Calculated properties

compound  symmetry  case  functional  remark  computed band gap [eV]  experiment
Ru₃OsAl₄  Im-3m, #229  -  LAK  -  0.00  -
alpha-LiGaO₂  -  -  HSE06  -  5.95  LiGaO2 (Pna21): optical gap = 5.6 eV (at an unstated temperature, on a sample made by ion exchange)
AuAlSiTe₄  C2, #5  -  r2SCAN+rVV10  -  0.60  -
ScInAlN₃  I4mm, #107  +2% uniaxial strain along [110]  PBEsol  -  0.81  -
NbTeI  Cm  -  r2SCAN+rVV10  -  0.55  -
wurtzite ZnO  P63mc  +1% uniaxial strain along [0001]  LDA+U  -  1.18  unstrained ZnO (wurtzite, P63mc): band gap = 3.2 eV
beta-VO(PO₄)  -  -  HSE06  -  3.42  -
wolframite-type ScNbO₄  -  -  HSE06  -  5.13  band gap = 4.8 eV (monoclinic wolframite-type, powder, UV-vis diffuse reflectance)
InAlP2  P-4m2  -  GW (G0W0 from LDA)  -  2.29  In0.5Al0.5P (zincblende random alloy, F-43m): smallest direct gap = 2.6 eV (film, low-temperature optical absorption)
AgNbI₂Cl₆  P-1, #2  no spin  optB86b-vdW  -  0.66  -
BaSb₂F₁₂  P-1, #2  -  HSE06+D3  -  7.57  -
KSbO₂  Ama2, #40  -  HSE06  -  3.57  -
Nd₆Ti₈O₂₅  Cmc2₁, #36  -  r2SCAN  4f levels left out  2.58  -
hexagonal GaN  -  -1.5% biaxial strain in the (0001) plane  AM05  -  2.06  unstrained GaN (hexagonal, P63mc): band gap = 3.4 eV
HfTa₄C₅  Immm, #71  +1% uniaxial strain along [001], other dimensions held  PBE  -  0.00  -
SrTiO₃  R3c, #161  -  HSE06  -  3.58  SrTiO3 (cubic perovskite, Pm-3m): band gap = 3.25 eV
Be₄NpN₄  I4/m, #87  -  r2SCAN  -  0.00  -
BaPtH₄  C2/c, #15  -  GW (G0W0 from HSE06)  -  4.70  -
CoZnO₂  P3m1, #156  spins alternating (10-10) planes  PBE  -  0.00  -
ScTi₄C₅  I4/m, #87  -  PBE  -  0.00  -
RbKMg2F6  Fm-3m  -  HSE06  -  9.64  -
NaMo3Se3  P63/m  -  HSE06  -  0.00  -
InAlN₂  P3m1, #156  -2.4% biaxial strain in the (10-10) plane  HSE06@PBE  -  2.14  Al0.5In0.5N (alloy, wurtzite, P63mc): optical gap = 2.56 eV (film, sputtered on sapphire, degenerate n-type 10^20-10^21 cm-3, Burstein-Moss shifted)
BeP₂O₄F₄  P4₁2₁2, #92  -  r2SCAN+rVV10  -  6.98  -
TaP  P-6m2, #187  -  LDA  -  0.00  TaP (I41md): band gap = 0 eV (metallic, no gap)
Ga₂CS  P6₃/mmc, #194  on the lattice of Ti2CS  LDA (VWN)  -  0.00  -
L12 ScAl₃  Pm-3m, #221  (111) face, 9.4 Å film  PBE  -  0.00  -
GeSi₃  P3m1, #156  -  HSE06@PBE  -  0.93  -
ThFe₂B₂  Fddd, #70  -  r2SCAN  -  0.00  -
GaSr₂VO₆  P4/mmm, #123  on the lattice of ScSr2VO6  PBE  -  0.00  -
Mn₄AsCl₅  P-1, #2  -  r2SCAN+U+rVV10  -  2.61  -
AlB₂N₃  I-4m2, #119  -  PBE  -  3.25  -